CrAu6Zn [P4/mmm] by r2SCAN meta-GGA → chromium electric field gradient (Vzz) -0.06 ×10²¹ V/m², quadrupole asymmetry parameter for chromium 0.00, magnitude of CQ(Cr) 0.219 MHz, frequency of the uppermost Cr NQR line 0.109 MHz, zinc electric field gradient (Vzz) -0.24 ×10²¹ V/m², quadrupole asymmetry parameter for zinc 0.00
KRhSe2 [R3m] by DFT (PBEsol) → theoretical Eg (direct) 0.897 eV
SrAgCuTe2 [Pnma] by HSE06+D3 → theoretical band gap 1.65 eV
CoAg2Sn4 [C2/m] by PET-OMat-S (machine-learned potential) → enthalpy of formation -0.03 eV/atom
HfTiPd6Zn4 [I4/mmm] by r2SCAN+D3(BJ) → DOS within ~0.4 eV of EF 0.484 states/eV per atom
Ni2HfGa [Fm-3m] by r2SCAN meta-GGA → enthalpy of formation -0.55 eV/atom
MnGe [P63/mmc] by r2SCAN meta-GGA → total magnetic moment per atom 1.53 μB/atom [expt.: MnGe (cubic B20 (FeSi type), P213): saturation moment per atom = 1 μB (ceramic, high-field magnetisation)]
Pt3Al [P4/mbm] by HSE06 hybrid DFT → DOS within ~0.4 eV of EF 0.404 states/eV per atom